formula & space group & case & method & calculated band gap [eV] & measured \\
\hline
NbBiSr₂O₆ & I4/m & at 7.5 GPa & HSE06@PBE & 3.29 & - \\
MnNaO₂ & I4̄2d & - & DFT (r2SCAN) & 0.58 & - \\
hcp Ti & - & at 3 GPa & DFT (r2SCAN) & 0.00 & Ti (P63/mmc) at ambient pressure: band gap 0 eV (a metal, no gap) \\
half-Heusler ZnLiAs & F4̄3m & - & hybrid DFT (HSE06) & 1.52 & band gap 1.51 eV (300 K, optical absorption edge) \\